DFT results

Cs2NiF6 (Fm-3m) by r2SCAN => ΔH_f -2.50 eV/atom
cubic MnGa₄ (No. 229) by HSEsol => ΔH_f -0.03 eV/atom
MgSnO3 (R32) by PBEsol => ΔH_f -2.15 eV/atom
monoclinic CsEr₅S₈ (No. 12) by r2SCAN+rVV10 => ΔH_f -2.36 eV/atom
rucklidgeite (PbBi₂Te₄) by r2SCAN+rVV10 => ΔH_f -0.33 eV/atom; vs experiment: formation enthalpy = -150 kJ/mol
CoIrAs6 (C2/m) by r2SCAN => ΔH_f -0.38 eV/atom
orthorhombic perovskite TbFeO₃ by HSE06+D3 => ΔH_f -2.84 eV/atom; vs experiment: formation enthalpy = -1372 kJ/mol, or -2.845 eV/atom (298.15 K, solid-state electrochemical cells and DSC)
rhombohedral NaMgP (No. 166) by PBEsol+D3(BJ) (remark: doubtful: it includes the strain energy of another functional's geometry) => ΔH_f -0.61 eV/atom
monoclinic Sr₃CuAu (No. 12) by r2SCAN => ΔH_f -0.32 eV/atom
tetragonal Ba₂Mg (No. 123) by r2SCAN => ΔH_f -0.03 eV/atom
hexagonal Ir₂B₃ (No. 194) by PBEsol => ΔH_f -0.16 eV/atom
Cs2SnI6 (Fm-3m) by optB88-vdW => ΔH_f -0.97 eV/atom
tetragonal BeSn₂N₂ (No. 115) by r2SCAN+rVV10 => ΔH_f 0.17 eV/atom
cubic YGaBr₆ (No. 225) by HSE06 => ΔH_f -1.32 eV/atom
C49 HfGe₂ by PET-MAD-S 1.6 (machine-learned potential) => ΔH_f -0.47 eV/atom
rhombohedral La₂Mn₂Co₁₅ (No. 166) by r2SCAN => ΔH_f -0.02 eV/atom